Within r2SCAN, Ca₅PdPt₂ (I4/mcm, #140) is found to have an imaginary part of the dielectric constant due to interband transitions at 0.5 eV of 64, an imaginary part of the dielectric constant due to interband transitions at 0.75 eV of 40, an imaginary part of the dielectric constant due to interband transitions at 1 eV of 28, an imaginary part of the dielectric constant due to interband transitions at 1.25 eV of 19, an imaginary part of the dielectric constant due to interband transitions at 1.5 eV of 14 and an imaginary part of the dielectric constant due to interband transitions at 2 eV of 12.
Within r2SCAN, Ca₂MgO₃ (P-3m1, #164) is found to have a √⟨u_c²⟩ of Ca at 298 K of 0.069 Å, a Ca RMS displacement ⊥ c at 298 K of 0.066 Å, a √⟨u_c²⟩ of Mg at 298 K of 0.072 Å, a Mg RMS displacement ⊥ c at 298 K of 0.085 Å, a √⟨u_c²⟩ of O at 298 K of 0.072 Å and an O RMS displacement ⊥ c at 298 K of 0.074 Å.
As measured, FeGe (P213) has a volume of 12.89 Å³/atom (diffraction). Within HISS, hexagonal FeGe (P6/mmm, #191) is found to have an average volume per atom of 15.8 A^3/atom.
Within r2SCAN, Ba₈Au₂Sb (Cm, #8) is found to have an electric field gradient V_zz at Sb of 5.48 ×10²¹ V/m², an antimony electric field gradient (EFG) asymmetry parameter of 0.02, a size of the Sb NMR quadrupolar coupling C_Q of 71.9 MHz and a highest NQR transition frequency for Sb of 21.6 MHz.
Within r2SCAN+rVV10, AgAsP₂Se₆ (R-3, #148) is found to have a 15 component of the elastic stiffness tensor in Voigt notation of 4.4 GPa.
Ti₀.₅₁Bi₀.₄Nb₀.₀₉Ox glass was studied in r2SCAN+rVV10 (remark: a learned potential made the glass; this method failed its lab check; its conductivities tend to be low), where its thermal conductivity at 600 K from Allen-Feldman theory equals 0.930 W m-1 K-1.
Within r2SCAN, Cu₃Mo₂O₈(OH)₂ (P-1, #2) is found to have a separation of the two highest valence bands in the VBM spin channel of 0.00 eV.
Within r2SCAN+U shifted to the HSE06 gap, TlCr(SO₄)₂ (C2/m, #12) is found to have a long-wavelength refractive index of 1.73, an electronic dielectric constant of 3.01, a 589 nm refractive index of 1.76, a Δn (long-wavelength limit) of 0.026, a birefringence at 589 nm of 0.027 and an Abbe value of 43.
The (11-22) surface of Ta12C7 (P31m) was studied in r2SCAN, where its surface energy γ equals 2.84 J/m².
BaCd₂S₃ (Cmc2₁, #36) was studied in HSE06, where its computed minimum direct band gap equals 2.69 eV and its computed E_g (with SOC) equals 2.69 eV.
Within r2SCAN+rVV10, K₂CrAs₂ (Ibam, #72) is found to have a magnetization M of 0.40 Bohr magnetons per atom.
NaAlS2 (R3m) was studied in PET-MAD-S 1.6 (machine-learned potential), where its lowest ω_opt(Γ) (< 0 if imaginary) equals 96.32 cm^-1.
La₂ZnIn₃ (Cm, #8) was studied in r2SCAN, where its DOS(E_F) equals 0.34 per eV per atom.
The V_H defect in BaHI₃O₉ (P2₁/c, #14) was studied in r2SCAN with HSE06 band edges, where its full width at half maximum of the emission band at 300 K for electron capture at charge 0 equals 0.72 eV.
Ba₂PCl(0001) with a TiO(001) overlayer was studied in r2SCAN+rVV10 (remark: this method failed a lab check: work of separation), where its interfacial work of separation equals 0.849 J/m².
Within r2SCAN+rVV10, P-62m TaN(11-20) on Pm-3m KZnF3(100) is found to have a minimum distance across the interface d_min of 2.01 Å.
BaAg₂TiF₈ (P2/m, #10) (ε_biax = +1.5% in the (100) plane) was studied in r2SCAN (remark: doubtful: two programs disagree under PBEsol), where its longest Ba–neighbour distance in the first coordination sphere equals 2.776 Å.
Within r2SCAN+rVV10, C₅H₅Cl₂CuNO (P2₁/c, #14) is found to have a formation energy relative to the convex hull of 332 meV/atom, a cohesive energy of the solid of 4.52 eV per atom and a ρ of 2.11 g/cm^3.
The (10-1) surface of AuRuTe4 (P2/m) (ending in Te over Au and, on the other side, ending in Te over Ru) was studied in r2SCAN+rVV10, where its average surface energy equals 0.70 J/m² and its isotropic part of the mean tensile surface stress equals 0.7 N/m.
Ti₅Fe (P4/mmm, #123) was studied in TM, where its formation enthalpy equals -0.09 eV per atom.
Within vdW-DF2, Sr3Bi2Se6 (R-3m) (remark: doubtful: it includes the strain energy of another functional's geometry) is found to have a formation enthalpy of -1.41 eV per atom.
The V_Te defect in Ba₅SnTe₆ (C2/m, #12) (Wyckoff site 4i, x = 0.26, y = 0, z = 0.74) was studied in r2SCAN+rVV10 with HSE06 band edges (remark: further charges may be stable), where its zero-phonon line (ZPL) for hole capture at q = +1 equals 1.50 eV, its lattice relaxation energy for hole capture by the +1 charge state equals 0.47 eV, its mean energy of the phonons coupled to hole capture by a centre of charge +1 equals 11 meV, its Huang–Rhys factor (lower bound) for hole capture in the +1 charge state equals 41.5, its classical barrier ΔE_b for non-radiative hole capture in the +1 charge state equals 0.55 eV and its peak emission energy E_em for hole capture at charge +1 (if radiative) equals 1.02 eV.
The v_C× defect in V₃SiC (Pnma, #62) (cell size N_atoms = 40) was studied in LDA, where its electronic DOS in a window of about ±0.4 eV centered on the Fermi energy equals 0.662 states/eV per atom.
Ca2LaRuO6 (Pc) was studied in r2SCAN and HSE06 (remark: signs depend on the cell's orientation), where its piezoelectric modulus e31 equals -0.13 C/m², its piezoelectric modulus e32 equals 0.15 C/m², its piezoelectric modulus e33 equals 0.04 C/m² and its piezoelectric modulus e35 equals -0.26 C/m².